LiEuPd2As2 (space group P-3m1, trigonal) by DFT-r2SCAN → volume per atom 18.2 Å^3/atom
ZrAu4 (space group I4/m, tetragonal), (001) biaxial strain, ε = +2% by DFT-PBEsol → volume per atom 17.7 Å^3/atom
C8H12O2 (space group P-1) by r²SCAN+rVV10 → volume per atom 7.9 Å^3/atom [experimental value: volume = 8.52 Å³/atom (200 K, diffraction)]
CoTh2Br2 (space group C2/m, monoclinic) by r²SCAN+rVV10 → volume per atom 28.5 Å^3/atom
Hf4BN3 (space group I4/mmm) by r²SCAN+rVV10 → volume per atom 12.0 Å^3/atom
Eu2PBr (space group R-3m, rhombohedral) by r²SCAN+rVV10 → volume per atom 28.3 Å^3/atom [experimental value: volume = 30.39 Å³/atom (diffraction)]
PbMn2I8 (space group C2/m) by r²SCAN+U+rVV10 → volume per atom 44.7 Å^3/atom
Cu2GeTe3 (space group Cm) by optPBE-vdW → volume per atom 28.2 Å^3/atom